{"formula": "tetragonal La2SbF2Br", "sg": "P4mm", "xc": "PBE0", "calculated bandgap energy [eV]": 1.30}
{"formula": "MgSc2Se4", "sg": "Imma", "xc": "HSE06", "calculated bandgap energy [eV]": 1.56, "experiment": "MgSc2Se4 (Fd-3m): optical gap = 2.3 eV (a weak edge, below a stronger one near 2.8 eV, at 295 K, from a Tauc plot of absorption, on a powder)"}
{"formula": "orthorhombic KMgRhF6", "sg": "Pna21", "xc": "HSE06", "calculated bandgap energy [eV]": 4.37}
{"formula": "Ga2Se3", "sg": "R3m", "xc": "r²SCAN", "calculated bandgap energy [eV]": 1.23, "experiment": "Ga2Se3 (β, Cc): band gap = 1.98 eV (300 K, indirect, optical absorption)"}
{"formula": "magnesium monoxide", "xc": "HSE06", "calculated bandgap energy [eV]": 6.43, "experiment": "band gap = 8.0 eV (probably optical gap)"}
{"formula": "α-germanium(II) telluride", "case": "(0001) plane strained biaxially by +1.6%", "xc": "r²SCAN", "calculated bandgap energy [eV]": 0.69, "experiment": "unstrained GeTe (distorted rock salt, R3m): band gap = 0.6 eV"}
{"formula": "tetragonal TaRuN", "sg": "P4/nmm", "xc": "PBEsol", "calculated bandgap energy [eV]": 0.00}
{"formula": "trigonal LaBe3As3", "sg": "P-31m", "xc": "HSE06", "calculated bandgap energy [eV]": 0.80}
{"formula": "monoclinic Na3AlBr6", "sg": "C2", "xc": "HSE06", "calculated bandgap energy [eV]": 4.78}
{"formula": "NaNCO", "sg": "R3m", "case": "at 2.5 GPa", "xc": "PBEsol", "calculated bandgap energy [eV]": 4.47}
{"formula": "tetragonal Ti2NbAl", "sg": "I4/mmm", "xc": "r²SCAN", "calculated bandgap energy [eV]": 0.00}
{"formula": "indium monophosphide", "case": "[111] axis strained uniaxially by -0.5%", "xc": "GW (G0W0@PBE)", "calculated bandgap energy [eV]": 1.29, "experiment": "unstrained InP (F-43m): band gap = 1.35 eV (300 K)"}